Calculated properties

Q: What does r2SCAN meta-GGA give for Li2ThO3 (Cmmm)?
A: The density is 5.98 g/cm³, the energy above competing phases is 127 meV/atom and the cohesive energy is 5.90 eV/atom.

Task: estimate the r²SCAN+rVV10 result for NaOH (P2_1/m, monoclinic).
Answer: shear modulus 20 GPa and Young's modulus 51 GPa

Q: What does DFT (PBEsol) give for LiNO3 (R-3c, rhombohedral)?
A: The lowest optical phonon at the zone centre (negative if imaginary) is 132.5 cm⁻¹.

Task: estimate the r2SCAN meta-GGA result for Lu2FeAlO6 (P2_1/c, monoclinic).
Answer: volume 10 Å³ per atom

Measurements on SiC (P63mc) find a band gap of 2.9 eV (6H, 298 K).
Q: What does HSE06 hybrid DFT give for 6H-SiC (P63mc)?
A: The calculated band gap is 3.0 eV.

Task: estimate the r²SCAN+D4 result for tarbuttite (Zn2(PO4)(OH)).
Answer: formation energy -2.0 eV per atom

Experimentally, TiAl (γ, P4/mmm) has a bulk modulus of 111 GPa.
Task: estimate the DFT (PBEsol) result for TiAl (P-3m1, trigonal).
Answer: bulk modulus 108 GPa

Task: estimate the r2SCAN meta-GGA result for LaAuAs (P6_3/mmc, hexagonal).
Answer: formation energy -1.2 eV per atom

Q: What does MACE-MPA-0+D3(BJ) (machine-learned potential) give for a sheet of WSSe (Imm2, orthorhombic) (2-layer slab)?
A: The cleavage energy is 0.5 J/m².

Q: What does HSE06 hybrid DFT give for BaGa2Se4 (I422, tetragonal)?
A: The calculated band gap is 2.8 eV.

In experiments on FeSe2 (Pnnm), the Debye temperature is 366 K (calorimetric, near 0 K, from T^3 law).
Q: What does PET-OMAD-S (machine-learned potential) give for marcasite-type FeSe2?
A: The elastic Debye temperature is 456.3 K.

Q: What does LAK give for the point defect Ta(Zr) (4-fold site) in Zr3GeO8 (I-42m, tetragonal) (substitution level 1/6) (remark: doubtful: it includes the strain energy of another functional's geometry)?
A: The substitution energy is 3.2 eV.

Q: What does r2SCAN meta-GGA give for Na2ZnGe5 (I-42d)?
A: The least direct gap in r2SCAN, from whose bands the model starts is 1.15 eV.

Q: What does PBEsol+DMFT at 600 K with a fixed double counting, paramagnetic give for Mn3P4 (C2/m) (double counting: fixed, kelvin: 600)?
A: The paramagnet's gap by DMFT is 0.0 eV, the paramagnet's largest lasting local moment along one axis by DMFT is 1.6 μB and the largest instantaneous local moment along one axis by DMFT is 2.35 μB.

Measurements on NaBr (Fm-3m) find a volume of 26.64 Å³/atom (diffraction).
Q: What does r2SCAN meta-GGA give for rock-salt NaBr (Fm-3m)?
A: The volume is 26 Å³ per atom.

Q: What does r2SCAN meta-GGA give for Zr2CN (R-3m, rhombohedral)?
A: The logarithmic mean energy of the phonons that couple in r2SCAN is 38.1 meV, the London penetration depth without defects in r2SCAN is 37 nm, the coherence length without defects in r2SCAN is 326 nm, the spread of the superconducting gap over the Fermi surface in r2SCAN is 31 % and the product of λ and the phonons' mean square energy in r2SCAN is 1087 meV².